DFT results

Ag$_{2}$FeO$_{8}$Ru in I-4, No. 82
functional: GGA-PBEsol
total magnetic moment per atom: 0.11 μ_B/atom

AuFePd$_{6}$ in P4/mmm, No. 123
functional: r²SCAN
mean Bader effective charge Q$_{B}$ of Fe: 0.88 e
mean Bader effective charge Q$_{B}$ of Pd: -0.11 e
mean Bader effective charge Q$_{B}$ of Au: -0.19 e

GaLa$_{6}$Ni$_{2}$ in Immm, No. 71
functional: r²SCAN
orbital-resolved DOS at E$_{F}$ for La 5d (eV⁻¹ per La atom): 0.75
orbital-resolved DOS at E$_{F}$ for La 4f (eV⁻¹ per La atom): 0.093
orbital-resolved DOS at E$_{F}$ for Ni 3d (eV⁻¹ per Ni atom): 0.24
orbital-resolved DOS at E$_{F}$ for Ga 4s (eV⁻¹ per Ga atom): 0.039
orbital-resolved DOS at E$_{F}$ for Ga 4p (eV⁻¹ per Ga atom): 0.30

Cu$_{3}$GaZn in Cmcm, No. 63
functional: r²SCAN
Cu 3d electron count per atom (filled states): 9.8
normalized first moment of the occupied Cu 3d projected density of states about E$_{F}$: -3.29 eV
Zn 3d electron count per atom (filled states): 10
normalized first moment of the occupied Zn 3d projected density of states about E$_{F}$: -7.63 eV
Ga 4s electron count per atom (filled states): 1.4
normalized first moment of the occupied Ga 4s projected density of states about E$_{F}$: -6.79 eV

GaN in R3m, on the lattice of AlN
functional: HSE06
computed direct gap E$_{g}$,dir: 3.783 eV
expt.: unstrained GaN (2H, P63mc): band gap = 3.39 eV (300 K)

Be$_{4}$PdPt in F222, No. 22
functional: GGA-PBEsol
ρ(300 K) with SOC for 8 nm × 8 nm wire: 27.2 uOhm cm

BaMoSbO6 in P312, at 600 K
functional: r²SCAN+U
cubic force at classical thermal amplitudes (% of harmonic): 21
four-phonon scattering as a percentage of all scattering of heat-carrying phonons: 12
percentage of κ$_{lat}$ carried by phonon coherences: 23

BrSbSr$_{4}$Te$_{2}$ in I4/mmm, No. 139
functional: r²SCAN+rVV10
E$_{hull}$: 10 meV per atom
crystal binding energy relative to isolated atoms: 4.02 eV per atom
ρ: 4.61 g/cc
ΔH$_{f}$ (incl. SOC): -1.878 eV per atom

AuSnIrS3 in Cmcm, 119Sn Mössbauer spectrum
functional: r²SCAN
Sn isomer shift relative to CaSnO$_{3}$ or SnO$_{2}$: 2.00 mm/s
Sn quadrupole splitting: 1.27 mm/s
Sn-site V$_{zz}$: -15.0 ×10²¹ V/m²
asymmetry parameter of the electric field gradient at Sn: 0.39

Tl3YPu2Se6 in C2/m
functional: r²SCAN+rVV10
m$_{e}$*: 13.00 mₑ

KAmMo2O8 in C2/c
functional: r²SCAN
E$_{hull}$: 12 meV per atom
crystal binding energy relative to isolated atoms: 5.58 eV per atom
ρ: 6.05 g/cc
ΔH$_{f}$ (incl. SOC): -2.501 eV per atom

CrNa$_{4}$S$_{8}$Y$_{3}$ in R-3m, No. 166
functional: r²SCAN shifted to the HSE06 gap
computed onset energy in excess of the band gap E$_{g}$: 0.36 eV
photon energy at which the direct absorption coefficient reaches 10 μm⁻¹: 3.08 eV
α$_{direct}$ at λ = 589 nm: 0.00 per μm
limiting efficiency of a 0.5-micrometre-thick solar cell based on the direct absorption spectrum: 9.5 %

AcCeRb$_{2}$Te$_{4}$ in P2/m, No. 10
functional: r²SCAN+rVV10
Ac-site V$_{zz}$: 5.89 ×10²¹ V/m²
asymmetry parameter of the electric field gradient at Ac: 0.41

Na2Ga2Te3 in C2/m
functional: r²SCAN+rVV10
mean energy of the filled tellurium 5p states measured from the valence band edge: -2.14 eV

YLuZrP3 in Cmcm
functional: PET-OMat-S (machine-learned potential)
enthalpy of formation: -1.53 eV per atom

Fe$_{2}$LaO$_{8}$Sr$_{3}$ in Amm2, No. 38
functional: r²SCAN+U shifted to the HSE06 gap
computed onset energy in excess of the band gap E$_{g}$: 0.18 eV
photon energy at which the direct absorption coefficient reaches 10 μm⁻¹: 1.23 eV
limiting efficiency of a 0.5-micrometre-thick solar cell based on the direct absorption spectrum: 26.3 %

SiTe$_{2}$ in I-42d, No. 122, at 600 K
functional: r²SCAN+rVV10
phonon frequency below which 50% of the heat is carried for a grain size of 100 nm: 39 cm⁻¹
phonon frequency below which 90% of the heat is carried for a grain size of 100 nm: 116 cm⁻¹

ordered CaTe$_{0.25}$S$_{0.75}$ in Pm-3m, No. 221
functional: r²SCAN
total magnetic moment per atom: 0.00 μ_B/atom

Ca$_{2}$O$_{8}$V$_{3}$ in C2/m, No. 12, +1.5% biaxial strain in the (001) plane, other dimensions held
functional: GGA-PBEsol
DOS near E$_{F}$ (about ±0.4 eV): 0.499 states/eV per atom
spin polarization near the Fermi level: 73.09 %
largest local spin magnetic moment μ$_{spin}$: 0.837 μ_B
strain energy E$_{s}$: 6.041 meV per atom
⟨σ$_{∥}$⟩ (tension positive): 3.598 GPa

Sc2CuIn in P4/mmm
functional: r²SCAN
interband ε$_{2}$ at 3 eV: 12
interband ε$_{2}$ at 5 eV: 10

AlGa$_{2}$GdNi$_{4}$ in R-3m, No. 166
functional: PBEsol+SOC
DOS near E$_{F}$ (about ±0.2 eV): 0.558 states/eV per atom
largest local spin magnetic moment μ$_{spin}$: 6.778 μ_B
maximum absolute site-resolved orbital moment m$_{orb}$: 0.032 μ_B

Cr$_{4}$CuS$_{8}$Zn in F-43m, No. 216
functional: r²SCAN
copper phonon band centre: 140 cm⁻¹
zinc phonon band centre: 153 cm⁻¹
chromium phonon band centre: 221 cm⁻¹
sulfur phonon band centre: 271 cm⁻¹

MoO$_{3}$ in Cmcm, No. 63, +2% uniaxial strain along [100], other dimensions held
functional: LDA
computed bandgap energy: 0.00 eV
expt.: unstrained MoO3 (orthorhombic layered, Pnma): band gap = 3.0 eV

Sc2RhGe2 in C2/m
functional: r²SCAN
mean Bader effective charge Q$_{B}$ of Sc: 1.56 e
mean Bader effective charge Q$_{B}$ of Rh: -1.15 e
mean Bader effective charge Q$_{B}$ of Ge: -0.98 e